When Bi₂ScAlO₆ (P2₁/c) is calculated with DFT (r2SCAN), the band gap pressure coefficient is 7.3 meV/GPa, the theoretical V(dE_g/dV) is -1.32 eV, the theoretical volume deformation potential of the minimum direct band gap is -0.97 eV and the incompressibility K is 181 GPa.
When Ba₅Os₃O₁₅Cl (P6₃cm) is calculated with DFT (r2SCAN), the band gap pressure coefficient is -4.3 meV/GPa, the theoretical V(dE_g/dV) is 0.24 eV, the theoretical volume deformation potential of the minimum direct band gap is 1.01 eV, the fractional change in magnetic moment per fractional change in volume is 0.05 and the incompressibility K is 55.6 GPa.
We ran DFT (r2SCAN) on Nd2CuO4 (Cmce) (remark: 4f levels left out; 4f moments left out) and found that its band gap pressure coefficient is 5.6 meV/GPa, its theoretical V(dE_g/dV) is -0.80 eV, its theoretical volume deformation potential of the minimum direct band gap is -0.60 eV, its fractional change in magnetic moment per fractional change in volume is 0.39 and its incompressibility K is 144 GPa.
We ran DFT (r2SCAN) on chalcopyrite-type ZnSiP₂ and found that its band gap pressure coefficient is -23.2 meV/GPa, its theoretical V(dE_g/dV) is 2.17 eV, its theoretical volume deformation potential of the minimum direct band gap is 2.17 eV and its incompressibility K is 93.7 GPa. Experiment gives it a pressure slope of the gap of -20.5 meV/GPa (chalcopyrite, single crystal, 300 K, pseudodirect, lowest gap, up to 56 kbar, optical absorption under pressure) and a bulk modulus of 97.5 GPa (powder).
When Ba₂YWO₆ (P4₂/m) is calculated with r2SCAN+U, the band gap pressure coefficient is -12.3 meV/GPa, the theoretical V(dE_g/dV) is 1.79 eV, the fractional change in magnetic moment per fractional change in volume is 0.16 and the incompressibility K is 146 GPa.
When wollastonite (CaSiO3) (P-1) is calculated with DFT (r2SCAN), the band gap pressure coefficient is 38.3 meV/GPa, the theoretical V(dE_g/dV) is -3.88 eV, the theoretical volume deformation potential of the minimum direct band gap is -4.68 eV and the incompressibility K is 102 GPa. In experiments on CaSiO3 (perovskite, Pm-3m), the bulk modulus is 246 GPa (third-order Birch-Murnaghan fit, X-ray diffraction compression).
When C₁₈H₂₄Au₂Cl₂N₈P₂ (P-1) is calculated with r2SCAN+rVV10, the band gap pressure coefficient is -167 meV/GPa, the theoretical V(dE_g/dV) is 2.01 eV, the theoretical volume deformation potential of the minimum direct band gap is 1.95 eV and the incompressibility K is 12.0 GPa.
We ran r2SCAN+U on LiFe(SeO4)2 (C2/m) and found that its band gap pressure coefficient is -47.5 meV/GPa, its theoretical V(dE_g/dV) is 1.43 eV, its theoretical volume deformation potential of the minimum direct band gap is 1.45 eV, its fractional change in magnetic moment per fractional change in volume is 0.00 and its incompressibility K is 30.0 GPa.